Experimental results

composition, source, unit cell volume
"GdCo2 (Fd-3m, Z = 8, as prepared, not degassed, possible hydrogen contamination)", experimental, "383.3 Å³, or 15.97 Å³ per atom"
"SmPdTl (Fe2P type, P-62m, Z = 3)", experimental, "201.8 Å³, or 22.42 Å³ per atom"
"Tl4Cu3B18O44 (Amm2, 138 atoms per cell, diffraction)", experimental, "2395 Å³, or 17.35 Å³ per atom"
"Sr2TaInO6 (I4/m, 20 atoms per cell, diffraction)", experimental, "273.6 Å³, or 13.68 Å³ per atom"
"LiH6ClO7 (P63mc, Z = 2, diffraction)", experimental, "281.5 Å³, or 9.38 Å³ per atom"
"La2Ni5B4 (C2/m, Z = 2, diffraction)", experimental, "295 Å³, or 13.41 Å³ per atom"
"FeSn (β, CoSn type (B35), P6/mmm, Z = 3)", experimental, "108.3 Å³, or 18.04 Å³ per atom"
"HoTe (Fm-3m, 8 atoms per cell, diffraction)", experimental, "223.9 Å³, or 27.98 Å³ per atom"